DFT results

Compound; Symmetry; Case; Theory; Remark; Highest optical phonon frequency at Γ [cm⁻¹]; observed
copper(II) hexafluoroarsenate (Cu(AsF6)2); P-1; -; r²SCAN+rVV10; without LO-TO splitting; 772; -
zinc blende Si0.5Ge0.5; -; +1.2% uniaxial strain along [001]; LDA; without LO-TO splitting; 410; Si0.5Ge0.5 (diamond-type random alloy, Fd-3m): highest zone-centre phonon = 490 cm⁻¹ (film, 300 K, Raman scattering)
AgCu5; P4/mmm; at 5 GPa; HSE06; without LO-TO splitting; 242; -
Nb3HfCN3; I4mm; -; PBEsol; without LO-TO splitting; 648; -
Ni8As2P; C2/m; -; MACE-MPA-0 (machine-learned potential); without LO-TO splitting; 372; -
magnesium selenite (MgSeO3); Pnma; -; r²SCAN; without LO-TO splitting; 795; -
α-platinum(IV) oxide; P-3m1; -; LDA; without LO-TO splitting; 580; highest zone-centre phonon = 560 cm⁻¹ (α, Eg, highest of Raman-active modes only, Raman scattering)
NaMg4V3O12; I-42d; -; r²SCAN; without LO-TO splitting; 917; -
lithium ethanethiolate (C2H5LiS); P2_1/c; -; r²SCAN+rVV10; without LO-TO splitting; 3109; -
Ta2NbMo5; C2/m; -; MACE-MPA-0 (machine-learned potential); without LO-TO splitting; 238; -
LuYO3; P21/m; -; HSE06; without LO-TO splitting; 641; -
L12 Ni3Fe; Pm-3m; -; SevenNet-0 (machine-learned potential); without LO-TO splitting; 293; -
NaBaYCl6; P-31c; -; r²SCAN+rVV10; "has imaginary modes; without LO-TO splitting"; 302; -
Ca2ZnO3; P-3m1; -; r²SCAN+D4; without LO-TO splitting; 538; -
HfTa2Nb3C6; P4/mmm; -; PET-MAD-S 1.6 (machine-learned potential); without LO-TO splitting; 609; -
C2F6O3; P-1; -; r²SCAN+D3(BJ); without LO-TO splitting; 1276; -